Calculated properties

orthorhombic V2SrO4 (Pmmn) by r²SCAN+U shifted to the HSE06 gap -> refractive index along the a axis at 589 nm 2.39, index of refraction along b at a wavelength of 589 nm 1.98, real part of the refractive index for E ∥ c at 589 nm 2.09
orthorhombic YKCs2As2 (Ibam) by r²SCAN+rVV10 -> magnitude of the As quadrupole coupling constant 40.7 MHz, highest nuclear quadrupole resonance frequency of arsenic 20.3 MHz
tetragonal Na2KRbS2 (P4mm) by DFT-r2SCAN -> density ρ 2.418 g/cc, mean distance to the closest neighbouring atom 2.959 Å, average bond length from K to its 9 closest atoms 3.455 Å, average bond length from Rb to its 9 closest atoms 3.457 Å
rhombohedral WPuN3 (R3c) by DFT-r2SCAN -> electron occupation of the 6d subshell per plutonium atom 1.3, occupied Pu 6d band centre relative to E_F -4.55 eV, electron occupation of the 5f subshell per plutonium atom 5.2, occupied Pu 5f band centre relative to E_F -0.93 eV, electron occupation of the 5d subshell per tungsten atom 3.4, occupied W 5d band centre relative to E_F -5.40 eV
kesterite-type ZnAg2GeS4, neutral vacancy on the silver sublattice, Ag-rich growth conditions, 2c site at fractional coordinates (0, 0.5, 0.25) by DFT-r2SCAN -> energy of formation with atoms fixed at their unrelaxed positions 1.20 eV
Zn2Ta2VO8 (C2/c) by r²SCAN+rVV10 -> formation energy per atom -2.59 eV atom⁻¹
tetragonal Al2GaIn3P6 (P-4m2) by DFT-r2SCAN (remark: without LO-TO splitting) -> ω_max(Γ) 446 1/cm
monoclinic HfTeSe4 (P2/m) by r²SCAN+rVV10 -> conduction-band effective mass normal to the (001) plane 0.16 m_e, electron effective mass along b 0.21 m_e, m_e* along a 0.57 m_e
rhombohedral VBe2CsCl8 (R-3) by r²SCAN+U+rVV10 -> magnetic moment at the V site 1.77 Bohr magnetons
tetragonal ZnCoSc2C (P4/mmm) by DFT-r2SCAN -> PDOS(E_F) of scandium 3d orbitals per eV per atom of Sc 0.56, PDOS(E_F) of cobalt 3d orbitals per eV per atom of Co 0.70, PDOS(E_F) of zinc 3d orbitals per eV per atom of Zn 0.009, PDOS(E_F) of carbon 2p orbitals per eV per atom of C 0.12
RbLuBeF6 (P21/m), at 600 K by DFT-r2SCAN -> phonon frequency below which 50% of the heat is carried for a grain size of 100 nm 47 1/cm, phonon frequency below which 90% of the heat is carried for a grain size of 100 nm 272 1/cm
zinc-blende MnTe, (110) face by DFT-r2SCAN -> surface ionization energy 5.78 eV [observed: MnTe (P63mc): surface ionisation energy = 5 eV (film, UPS work function plus XPS valence-band maximum)]
orthorhombic GaMgLaO4 (Pnma) by DFT-r2SCAN -> net magnetic moment μ 0.00 μ_B/atom
Sr3GaRhO6 (R-3c) by DFT-r2SCAN (remark: without LO-TO splitting) -> ω_max(Γ) 626 1/cm
CuInSiTe4 (I-4) by the study of doping limits (r²SCAN, against HSE06's band edges) -> n-type doping limit (E_CBM − E_F) 0.80 eV, p-type pinning energy relative to the VBM 0.25 eV, larger of the doping-limit offsets E_C − E_lim(n) and E_lim(p) − E_V 0.80 eV
monoclinic MnBO3 (C2/c) by r²SCAN+U -> atomic volume 9.2 Å³/atom
Y7ScO12 (C2/c) by DFT-r2SCAN -> electron Fröhlich parameter α_e 2.06, E_b (electron polaron) 156 meV, electron polaron mass 0.96 m_e, average LO phonon energy 74 meV
orthorhombic La2GeAs (Cmcm) by r²SCAN+rVV10 -> PDOS(E_F) of lanthanum 5d orbitals per eV per atom of La 0.61, PDOS(E_F) of lanthanum 4f orbitals per eV per atom of La 0.044, PDOS(E_F) of germanium 4s orbitals per eV per atom of Ge 0.012, PDOS(E_F) of germanium 4p orbitals per eV per atom of Ge 0.21, PDOS(E_F) of arsenic 4s orbitals per eV per atom of As 0.001, PDOS(E_F) of arsenic 4p orbitals per eV per atom of As 0.047
orthorhombic V2Bi24O41 (P222) by DFT-PBEsol -> maximum longitudinal piezoelectric constant e_33 0.42 C/m2, piezoelectric charge coefficient d_33 along the direction of its maximum 9.4 pC/N, highest longitudinal piezoelectric g constant 28.5 mV m/N, maximum shear-mode piezoelectric charge coefficient 30.2 pC/N, hydrostatic piezoelectric charge coefficient 0.0 pC/N, largest squared coupling factor of the longitudinal thickness mode 0.6 %
α-GeTe (R3m), under 2 GPa pressure by PBE0 -> calculated direct band gap 1.451 eV
orthorhombic TaHfB2 (Amm2) by DFT-r2SCAN -> imaginary part of the dielectric constant due to interband transitions at 0.5 eV 11, imaginary part of the dielectric constant due to interband transitions at 0.75 eV 12, imaginary part of the dielectric constant due to interband transitions at 1 eV 12, imaginary part of the dielectric constant due to interband transitions at 1.25 eV 13, imaginary part of the dielectric constant due to interband transitions at 1.5 eV 15, imaginary part of the dielectric constant due to interband transitions at 2 eV 17
triclinic C22H32N2NiO10 (P1) by r²SCAN+rVV10 -> VB effective density of states at 300 K 3.6e+20 cm⁻³, energy separation to the next valence band of the same spin 0.05 eV, energy spacing ΔE between the α- and β-spin valence-band tops 0.10 eV
Mg3HgTe4 (P-43m), Li on Mg's site by the study of a defect (r²SCAN+rVV10, along one configuration coordinate) -> full width at half-maximum (FWHM) of the defect-related PL band at 300 K 0.38 eV, total Huang-Rhys (HR) factor of the defect centre 20.9
triclinic C6H12CoN8O8 (P-1) by r²SCAN+rVV10 -> linear pressure coefficient of E_g -12.5 meV/GPa, calculated change in band gap per unit volumetric strain 0.19 eV, calculated a_V (lowest direct gap) 0.18 eV, d ln M/d ln V 0.01, bulk modulus 15.1 GPa
CdGa4As4Se (R3m), +2% uniaxial strain along [11-20] by DFT-HSE06 -> calculated E_g 1.03 eV
Pm-3m RuAl(110) deposited on Cmc21 BaZnF4(010) by r²SCAN+rVV10 -> shortest nearest-neighbor distance across the interface 1.99 Å, interface dipole potential 1.19 eV
hexagonal MgYGe (P-62m) by DFT (LDA) -> K_0 75 GPa
Y4SiSe3 (I4/mmm) by DFT-PBEsol -> single-crystal elastic constant C33 192.2 GPa, single-crystal elastic constant C44 31.72 GPa, Poisson's ratio (Voigt–Reuss–Hill average) 0.248, isotropic aggregate V_P 5.185 km s⁻¹, transverse elastic wave velocity in the polycrystal 3.003 km s⁻¹, Debye temperature Θ_D from the average sound velocity 347.2 K
tetragonal AgPt2Y2 (P4/mbm) by DFT-r2SCAN -> ħω_p 3.93 eV, v_F,rms 4.91 ×10⁵ m/s, λ × ρ_0 17.2 ×10⁻¹⁶ Ω m², minimum plasma frequency 3.69 eV, ω_p,max 4.37 eV, resistivity × MFP along the best axis 13.7 ×10⁻¹⁶ Ω m²
RbSrBr2Cl (Cmcm) by r²SCAN+rVV10 -> energy above hull (E_hull) 19 meV/atom, energy of cohesion 3.81 eV atom⁻¹, density ρ 3.56 g/cc
monoclinic Ta4Ti2C3S3 (C2/c) by DFT-r2SCAN -> ρλ figure of merit along the worst transport axis 29.9 ×10⁻¹⁶ Ω m²
orthorhombic MnLi3O4 (Pmn21) by r²SCAN+U and HSE06 -> highest infrared-active longitudinal optical mode frequency 893 1/cm